Calculations on monolayer PtTe<sub>2</sub> in contact with Sb (01-12) with r2SCAN+rVV10 yield a unrelaxed work of separation of 0.398 J/m², a spacing of 3.32 Å, a work function of the contact of 4.26 eV and a change of vacuum level on adding the sheet of 0.175 eV. With r2SCAN, we obtain for EuCuSeF in P4/nmm an energy above hull of 42 meV/atom, a cohesive energy of 4.57 eV/atom and a density of 7.35 g/cm³. With r2SCAN+rVV10, we obtain for BaPd<sub>2</sub>Sb in Pmmn an electrons per atom (filled shells, Ba 5p) of 6.0, a band centre from the Fermi level (filled shells, Ba 5p) of -13.93 eV, an electrons per atom (filled shells, Pd 4d) of 9.5, a band centre from the Fermi level (filled shells, Pd 4d) of -3.02 eV, an electrons per atom (filled shells, Sb 5s) of 1.6 and a band centre from the Fermi level (filled shells, Sb 5s) of -9.94 eV. With r2SCAN+rVV10, we obtain for HgCd<sub>3</sub>Se<sub>4</sub> in P-43m a lattice thermal conductivity in its best direction at 300 K by the Boltzmann equation in r2SCAN of 1.14 W/(m K). With AK13, we obtain for delafossite AgAlO<sub>2</sub> in R-3m an electron effective mass of 0.56 electron masses. Calculations on amorphous Si-Al-O-N (cation ratio Si:Al = 54:46, N/(N+O) = 0.49) with r2SCAN with HSE06's shift (remark: a learned potential made the glass) yield a computed Tauc gap of 5.033 eV and a refractive index at 633 nm of 1.836. With r2SCAN and r2SCAN+rVV10, we obtain for SrSb2O4 in C2/m a static dielectric constant of 15.8. Calculations on La<sub>2</sub>Ir<sub>4</sub>AuSn<sub>3</sub> in P-4m2 with r2SCAN yield a width of hyperbolic range of 0.00 eV and a mean interband ε2 from 800 to 2500 nm of 35. With r2SCAN with HSE06 band edges, we obtain for Zr on ZnSe(110) (remark: this method failed a lab check: a barrier's change between two contacts on one III–V crystal; this method failed a lab check: a barrier's change between two nitrides or other such compounds on Si or Ge) an electron barrier of 0.42 eV and a hole barrier of 1.87 eV. Calculations on the (100) surface of RuAsSe in P21 (11.2 Å film) with HSE06 (remark: doubtful: it includes the strain energy of another functional's geometry) yield a surface energy of 1.00 J/m². With r2SCAN+rVV10 with HSE06 band edges, we obtain for P63/mmc MoTe2(0001) on P-3m1 BaMg2As2(0001) a valence offset (film less substrate) of -0.632 eV and a conduction offset (film less substrate) of -0.997 eV. With HISS, we obtain for Zn2GaAl in C2/m (at 8 GPa) a lowest optical phonon at the zone centre (negative if imaginary) of 89.66 cm⁻¹. With r2SCAN+rVV10, we obtain for double perovskite Cs<sub>2</sub>NaYCl<sub>6</sub> a highest NQR line (Cl) of 3.20 MHz. Calculations on an Er atom occupying a Sn lattice site in Ti<sub>2</sub>Sn in P6<sub>3</sub>/mmc (16.7% Er) with PBEsol yield a spin polarisation near the Fermi level of -14.08 %, a net spin moment of the cell of 2.376 μB and a largest spin moment on one atom of 2.525 μB. With r2SCAN, we obtain for SrAg<sub>2</sub>F<sub>4</sub> in C2/m a computed band gap of 1.71 eV. With r2SCAN, we obtain for SrCa<sub>2</sub>WO<sub>6</sub> in R3 a hole mass (in the ab plane) of 11 m_e and a hole mass (along c) of 13 m_e. With r2SCAN with HSE06 band edges, we obtain for a N atom occupying a P lattice site in α-FeP<sub>4</sub> (site 4e at 0.35 0.11 0.15) a zero phonon line (electron capture at charge +1) of 1.46 eV, a relaxation energy (electron capture at charge +1) of 0.40 eV, a mean phonon energy (electron capture at charge +1) of 37 meV, a lower bound on the Huang Rhys factor (electron capture at charge +1) of 10.7, a classical barrier to nonradiative capture (electron capture at charge +1) of 0.70 eV and an emission peak if radiative (electron capture at charge +1) of 1.06 eV. With HSE06, we obtain for Ag2ZnSiO4 in Pc (-1.5% biaxial strain in the (001) plane) a lattice constant a of 5.384 Å, a lattice constant b of 5.456 Å, a lattice constant c of 8.876 Å, a density of 5.944 g/cm³, a mean distance to the nearest neighbour of 1.854 Å and a shortest distance from O to its first shell of neighbours of 1.631 Å. As measured, Ag2ZnSiO4 (Pc) has a = 5.42 Å (powder X-ray diffraction, on the paper's own axes). With r2SCAN, we obtain for CoPdAs<sub>6</sub> in C2/m a states at the Fermi level of 0.39 per eV per atom. Calculations on K8AlSb4 in Fd-3m with r2SCAN+rVV10 yield a net spin moment (with spin-orbit coupling) of 0.00 μB per formula unit. Calculations on Fe<sub>6</sub>AlSi in P4/mmm with r2SCAN yield an interband ε2 (0.5 eV) of 44, an interband ε2 (0.75 eV) of 29, an interband ε2 (1 eV) of 22, an interband ε2 (1.25 eV) of 20, an interband ε2 (1.5 eV) of 19 and an interband ε2 (2 eV) of 18. With r2SCAN, we obtain for Ti<sub>3</sub>RuPd<sub>4</sub> in P4/mmm a mean Bader charge (Ti) of 1.52 e, a mean Bader charge (Ru) of -1.34 e and a mean Bader charge (Pd) of -0.81 e. Calculations on YbClF in P4/nmm (at 600 K) with r2SCAN yield a median speed (heat carriers along the worst direction) of 1.5 km/s and a median lifetime (heat carriers along the worst direction) of 5.5 ps. Calculations on AuAlSnSe<sub>4</sub> in I-4 with r2SCAN yield a bulk modulus of 35 GPa.